Computed values

Task: estimate the DFT (PBEsol) result for Ta4Cr3 (P6/mmm) (+3.6% uniaxial strain along [0001]).
Answer: atomic volume 15.3 Å3/atom

Q: What does GW (G0W0@r2SCAN) give for Pb5Zr4TiO15 (Cm)?
A: The Z_VBM is 0.77, the QP weight at the CBM is 0.76 and the computed band gap in the presence of spin-orbit coupling is 4.40 eV.

Q: What does revTPSS give for MoBr3 (Pmmn) (remark: it relaxed far from the starting structure)?
A: The atomic volume is 45.3 Å3/atom.
In the lab, MoBr3 (Pmmn) shows a volume of 28.70 Å³/atom (298 K, diffraction).

Task: estimate the r2SCAN shifted to the HSE06 gap result for LaGaGe2O7 (P21/c).
Answer: refractive index at 589 nm for light polarized at 46° to a 1.84, 589 nm refractive index for polarization 18° off the c-axis 1.85 and n (E ∥ b, λ = 589 nm) 1.89

Task: estimate the HSE06 hybrid DFT result for Nb7Mn (I4/mmm).
Answer: softest optical mode frequency at q = 0 (negative if unstable) 115.3 cm^-1

Task: estimate the r2SCAN+rVV10 result for hexagonal LaCu2(10-10) on tetragonal NbTe4(100).
Answer: ideal work of separation 2.26 J/m2, closest atomic contact across the interface 2.53 angstrom and contact potential difference -2.07 eV

Q: What does r2SCAN meta-GGA give for CePt(110) (Cmcm) (top layer Ce, then Pt)?
A: The local moment on the cerium atoms nearest the surface is 1.12 μB.

Task: estimate the r2SCAN meta-GGA result for MnFeIr2 (P4/mmm).
Answer: interband contribution to ε2 at 0.5 eV 31, interband contribution to ε2 at 0.75 eV 33, interband contribution to ε2 at 1 eV 41, interband contribution to ε2 at 1.25 eV 41, interband contribution to ε2 at 1.5 eV 42 and interband contribution to ε2 at 2 eV 50

Q: What does r2SCAN+rVV10 with HSE06 band edges give for Eu on Cd's site in Cd5TeS4 (I-4m2) (site 2a at 0 0 0)?
A: The number of unpaired electrons per defect of charge +1 is 6 and the number of unpaired electrons per defect of charge 0 is 7.

Q: What does MACE-MPA-0 (machine-learned potential) give for cubic antiperovskite Ca3GeO (at 8 GPa)?
A: The softest optical mode frequency at q = 0 (negative if unstable) is 109.0 cm^-1.

Task: estimate the r2SCAN+rVV10 result for Nd5Mg2 (C2/c).
Answer: atomic volume 31.4 Å3/atom

Task: estimate the r2SCAN shifted to the HSE06 gap result for Sr2GeO4 (Ama2).
Answer: refractive index na at 589 nm 1.77, n (E ∥ b, λ = 589 nm) 1.77 and index of refraction along c at a wavelength of 589 nm 1.80

Task: estimate the r2SCAN+rVV10 result for Rb3K2BaBr6 (C2/m).
Answer: modulus of the barium nuclear quadrupole coupling e²Qq/h 7.06 MHz and highest Ba NQR frequency 3.61 MHz

Q: What does PET-OMat-S (machine-learned potential) give for B_Ge (site 2 of 4) in SnGe5 (C2221) (1 in 20)?
A: The substitutional energy is 0.93 eV.

Task: estimate the r2SCAN+U result for SrFe4O8 (P-1).
Answer: density of states effective mass for electrons 4.3 m_e, NC (300 K) 2.2e+20 cm⁻³, separation between the lowest conduction band and the next one of the same spin 0.86 eV, energy separation to the opposite-spin conduction band minimum 0.23 eV, hole effective mass 2.4 m_e and DOS effective mass m*_DOS (holes) 3.0 m_e

Q: What does vdW-DF-cx give for N (P21) (at 4 GPa)?
A: The atomic volume is 15.0 Å3/atom.

Task: estimate the r2SCAN meta-GGA result for ScNb4C4 (I4/m).
Answer: heat of formation -0.74 eV/atom

Q: What does r2SCAN meta-GGA give for chalcopyrite ZnGeP2?
A: The atomic volume is 19.9 Å3/atom.
Experimentally, ZnGeP2 (I-42d) has a volume of 20.05 Å³/atom (diffraction).

Task: estimate the r2SCAN meta-GGA result for YScAg4 (P4/mmm).
Answer: atomic volume 19.9 Å3/atom

Q: What does r2SCAN meta-GGA give for CaAg2Zn (Pnma)?
A: The electronic density of states at the Fermi level N(EF) is 0.43 per eV per atom.

Q: What does r2SCAN+rVV10 give for MgCoSc2SbI4(10-17) (P3m1) (no spin) (remark: may be polar)?
A: The E_surf is 0.46 J/m2.

Task: estimate the r2SCAN+SOC result for Y3Au3Sb4 (I-43d) (remark: The undoped crystal's own electrons and holes change the coefficient by 10 μV/K or more up to 10¹⁸ per cm³ at 600 K and up to 10¹⁹ at 900 K, and the second set's often at heavier doping and lower temperature too. Those values, of which some even have their sign reversed, hang on the gap, and on giving electrons and holes the same relaxation time. r2SCAN usually makes a gap too narrow. HSE06 gives these bands a gap of 0.86 eV).
Answer: undoped Seebeck coefficient at 600 K in the density-of-states scattering model -579 μV/K and undoped Seebeck coefficient at 900 K in the density-of-states scattering model -392 μV/K

Task: estimate the r2SCAN+U result for CeTiV2O6 (P1).
Answer: maximum sphere-projected spin moment 2.08 μB

Q: What does HSE06+SOC give for free holes in chalcopyrite CdSiAs2 (I-42d)?
A: The (PF/τ)_max (300 K, abs(S) ≥ 100 μV/K) is 6.3 ×10¹⁰ W/(m K² s).

Q: What does r2SCAN meta-GGA give for pyrochlore Ca2Ir2O7?
A: The mean Bader effective charge QB of Ca is 1.60 e, the mean Bader effective charge QB of Ir is 2.10 e and the mean Bader effective charge QB of O is -1.06 e.

Task: estimate the r2SCAN meta-GGA result for Ba2ZnTeO6 (R-3m).
Answer: E_hull 0.0 meV/atom, cohesive energy (E_coh) 4.69 eV/atom, crystal density 6.63 g/cc and DFT+SOC formation energy -2.200 eV/atom

Q: What does HSE06 hybrid DFT give for Cs3Ho3NpS8 (R-3m) (remark: 4f levels left out)?
A: The computed band gap is 2.83 eV.

Q: What does HSE06 hybrid DFT give for InGaAsP (P-4m2) (remark: without LO-TO splitting)?
A: The top zone-centre optical mode is 352 cm^-1.

Task: estimate the r2SCAN+rVV10 result for CrV2Se4S2 (P3m1).
Answer: ⟨V_Bader⟩(Cr) 9.5 Å³, ⟨V_Bader⟩(V) 9.8 Å³, ⟨V_Bader⟩(Se) 26.0 Å³ and ⟨V_Bader⟩(S) 24.4 Å³

Task: estimate the r2SCAN+rVV10 result for MnSb4S7 (C2/m).
Answer: effective mass of electrons in the layer plane 0.17 m_e, density of states effective mass for electrons 0.32 m_e, NC (300 K) 4.4e+18 cm⁻³, separation between the lowest conduction band and the next one of the same spin 0.29 eV, hole effective mass 1.1 m_e and in-plane hole mass 1.1 m_e

Q: What does r2SCAN meta-GGA give for CeCuGe (P63/mmc)?
A: The site-resolved magnetic moment (Ce) is 0.97 μB.
In the lab, CeCuGe (P63/mmc) shows an ordered moment of 1.11 μB (for Ce, 1.5 K, neutron powder diffraction).

Task: estimate the HSE06+SOC result for Ag2Sc2HfS6 (P-31m).
Answer: intrinsic S at 900 K 157 μV/K